{"formula": "KLaS2 (potassium lanthanum sulfide)", "sg": "No. 166", "case": "uniaxial [1-100] strain of -3%", "xc": "HSE06 hybrid DFT", "volume [Å³/atom]": 28.8, "experiment": "unstrained KLaS2 (R-3m): volume 28.79 Å³/atom (300 K, diffraction)"}
{"formula": "SrZnSb", "sg": "No. 12", "xc": "DD-PBE0", "calculated minimum direct band gap [eV]": 0.818}
{"formula": "Li2CaGeO4 (lithium calcium germanate)", "sg": "No. 121", "case": "Ca monovacancy (VCa)", "xc": "r²SCAN with HSE06 band edges", "PL FWHM (300 K, electron capture, initial charge -1) [eV]": 0.72}
{"formula": "YAg2GaS4", "sg": "P1", "case": "Y vacancy, site 1a at 0.86 0.08 0.44, in the growth that favours it most", "xc": "r²SCAN with HSE06 band edges", "remark": "further charges may be stable", "formation energy in the +1 charge state with the Fermi level at the valence band maximum [eV]": 0.96, "formation energy in the -1 charge state with the Fermi level at the valence band maximum [eV]": 2.26, "formation energy in the -2 charge state with the Fermi level at the valence band maximum [eV]": 3.22, "formation energy in the -3 charge state with the Fermi level at the valence band maximum [eV]": 4.05}
{"formula": "Zn2GeSiN4", "sg": "No. 4", "case": "N monovacancy (VN), Wyckoff position 2a at (0.44, 0.87, 0.39), chemical potentials set by the host's decomposition phases", "xc": "r²SCAN with HSE06 band edges", "remark": "further charges may be stable", "formation energy in the +3 charge state with the Fermi level at the valence band maximum [eV]": -0.94, "formation energy in the +1 charge state with the Fermi level at the valence band maximum [eV]": -0.41, "formation energy in the 0 charge state with the Fermi level at the valence band maximum [eV]": 2.41, "formation energy in the -1 charge state with the Fermi level at the valence band maximum [eV]": 5.74, "formation energy in the -2 charge state with the Fermi level at the valence band maximum [eV]": 10.45}
{"formula": "Y2MgAl", "sg": "Fm-3m", "xc": "r2SCAN meta-GGA", "density of states at the Fermi energy [per eV per atom]": 0.55}
{"formula": "Cu6TaNbSe8", "sg": "No. 216", "case": "H interstitial (H_{i})", "xc": "r²SCAN with HSE06 band edges", "transition level ε(+/0) measured from the VBM [eV]": 0.94, "transition level ε(+/0) measured down from the CBM [eV]": 1.36, "transition level ε(0/-) measured from the VBM [eV]": 1.46, "transition level ε(0/-) measured down from the CBM [eV]": 0.84}
{"formula": "Sc2InN3", "sg": "No. 164", "xc": "GGA-PBEsol", "minimum optical phonon frequency ω_min at the Γ point (imaginary modes negative) [1/cm]": 119.3, "average lattice thermal conductivity at 300 K [W/(m·K)]": 12.71, "κ_L (⊥ c, 300 K) [W/(m·K)]": 14.03, "lattice contribution to the c-axis thermal conductivity at 300 K [W/(m·K)]": 10.06, "orientation-averaged phonon thermal conductivity at 300 K for isotopically pure material [W/(m·K)]": 12.72}
{"formula": "double perovskite Ba2CoWO6", "xc": "r²SCAN+U", "ratio of bulk to shear moduli (K/G)": 2.09, "v_l [km/s]": 5.52, "transverse acoustic velocity [km/s]": 2.99, "average sound velocity [km/s]": 3.33, "Debye characteristic temperature [K]": 418, "minimum phonon thermal conductivity [W/(m·K)]": 1.1}
{"formula": "Mo2N", "sg": "I41/amd", "xc": "r2SCAN meta-GGA", "volume [Å³/atom]": 11.9, "experiment": "volume 11.76 Å³/atom (diffraction)"}
{"formula": "3R-MoSeS", "sg": "R3m", "case": "at 600 K", "xc": "r²SCAN+rVV10", "κ_L along a in a single 100 nm grain [W/(m·K)]": 19, "b-axis κ_ph within one 100 nm crystallite [W/(m·K)]": 19, "lattice thermal conductivity along the c axis within a single 100 nm grain [W/(m·K)]": 0.69}
{"formula": "Hf2Co6C", "sg": "Fm-3m", "case": "spins alternating (111) planes", "xc": "r2SCAN meta-GGA", "calculated E_gap [eV]": 0.00}
{"formula": "Cu2CrS4", "sg": "No. 121", "xc": "r²SCAN+rVV10", "average Cu vibrational frequency ω_av [1/cm]": 157, "average Cr vibrational frequency ω_av [1/cm]": 333, "average S vibrational frequency ω_av [1/cm]": 273}
{"formula": "YCrB4", "sg": "Pbam", "xc": "GGA-PBEsol", "volume [Å³/atom]": 9.5, "experiment": "volume 9.87 Å³/atom (diffraction)"}
{"formula": "Ti4TaAl5", "sg": "P4/mmm", "case": "+1.6% biaxial strain in the (001) plane, other dimensions held", "xc": "SCAN+rVV10", "near-Fermi-level density of states (DOS, window half-width ≈ 0.2 eV) [states/eV per atom]": 0.724}
{"formula": "9R-BaRuO3", "sg": "R-3m", "case": "+1.5% uniaxial strain along [1-100]", "xc": "TASK", "calculated E_gap [eV]": 0.00}
{"formula": "CaPuO4", "sg": "No. 166", "xc": "r2SCAN meta-GGA", "volume [Å³/atom]": 12.6}
{"formula": "cubic TiW(110) [bcc (110)]/cubic aluminum antimonide (110) stack", "xc": "r²SCAN+rVV10", "d_min (film–substrate) [Å]": 2.61, "interface dipole barrier [eV]": 0.516}
{"formula": "Cu3CrS3", "sg": "No. 148", "xc": "HSE06 hybrid DFT", "calculated direct band gap [eV]": 1.23}
{"formula": "hexagonal tungsten diselenide (0001) grown on triclinic calcium pyrovanadate (001)", "xc": "r²SCAN+rVV10 with HSE06 band edges", "E_v(film) - E_v(substrate) [eV]": 2.68, "E_c(film) - E_c(substrate) [eV]": -0.41}
{"formula": "melt-quenched amorphous La2O3-SrO (47.3 mol% SrO, balance La2O3)", "xc": "r²SCAN+rVV10", "remark": "a learned potential made the glass", "density [g/cm³]": 5.646, "Young's modulus E [GPa]": 65.192, "average cation CN": 5.858, "bond length averaged over all bonds [Å]": 2.456, "energy of formation from the elements [eV per atom]": -3.438}
{"formula": "Ba2MgCu3As4", "sg": "No. 115", "xc": "r2SCAN meta-GGA", "⟨ε_2^inter⟩ (800–2500 nm)": 6.2}
{"formula": "La3Fe2C6", "sg": "No. 11", "xc": "r2SCAN meta-GGA", "magnetization M [μ_B/atom]": 0.29}
{"formula": "CuGa5S8", "sg": "No. 5", "xc": "r2SCAN meta-GGA", "mean Bader basin volume V_Bader of Cu [Å³]": 13.8, "mean Bader basin volume V_Bader of Ga [Å³]": 12.6, "mean Bader basin volume V_Bader of S [Å³]": 26.6}